Simulation summary

Rb2RuCl2F4 in C2/m / r2SCAN+rVV10 / mean Bader atomic volume of rubidium 25.8 Å³ / mean Bader atomic volume of ruthenium 11.0 Å³ / mean Bader atomic volume of chlorine 28.8 Å³ / mean Bader atomic volume of fluorine 15.6 Å³
Ga3PSb2 in I-4m2 / M06-SX / calculated E_g (direct) 0.935 eV
TiTa2B4 in Immm / r2SCAN meta-GGA / mean net atomic charge of Ti from Bader analysis 1.54 e / mean net atomic charge of Ta from Bader analysis 1.13 e / mean net atomic charge of B from Bader analysis -0.95 e
Co3Mo in contact with a-HfO2 / r2SCAN with HSE06 band edges (remark: a learned potential made the glass; doubtful) / p-type Schottky barrier height 3.688 eV
C7H5LaO7S(100) slab in P-1, terminated by H (out of 4 H), with H, O, O, O, C, 3 H (out of 4 H) and LaO beneath, from the bulk band edges / HSE06 hybrid DFT / valence band maximum below the vacuum level 6.82 eV
V3PdN in Pm-3m / r2SCAN meta-GGA / d ln M/d ln V 2.56 / bulk modulus under hydrostatic loading 207 GPa
Cr8N(100) slab in P42/mnm, slab thickness = 12.4 Å / HSE06 hybrid DFT (remark: doubtful: it includes the strain energy of another functional's geometry) / γ_surf 3.46 J/m²
Ni3CuGa2 in P4/mmm / r2SCAN meta-GGA / Ga NQCC (absolute value) 1.12 MHz / highest nuclear quadrupole resonance frequency of gallium 0.562 MHz
beta-GaS in P63/mmc / rev-vdW-DF2 / mass per unit volume 3.85 g/cm^3 / E_compound − E_competing phases -91 meV per atom [measured: density 3.86 g/cm³ (298 K)]
Ga in P-1 / AM05 / average volume per atom 17.8 A^3/atom [measured: Ga (Cmcm): volume 18.63 Å³/atom (220 K, diffraction)]
Co2Ge3Se3 in R-3 / r2SCAN meta-GGA / in-plane (ab) hole effective mass 0.26 mₑ / effective mass of holes in the c direction 0.25 mₑ
InGaSe2I2 in Cm, +0.75% equibiaxial strain in (010) / HISS / calculated VBM–CBM gap 2.44 eV
Ge7C in Pmm2 / GFN1-xTB (tight binding) / lowest zone-center optical phonon frequency (negative if imaginary) -51.61 cm-1
ZrNbSi(103) slab in Pnma / r2SCAN meta-GGA / γ_surf 2.36 J/m²
ErPdAs in Pnma / r2SCAN meta-GGA / Pd–As nearest-neighbor distance 2.59 Å / Er–As nearest-neighbor distance 2.87 Å
V5Ru in Cmmm / r2SCAN meta-GGA / E_form -0.25 eV atom⁻¹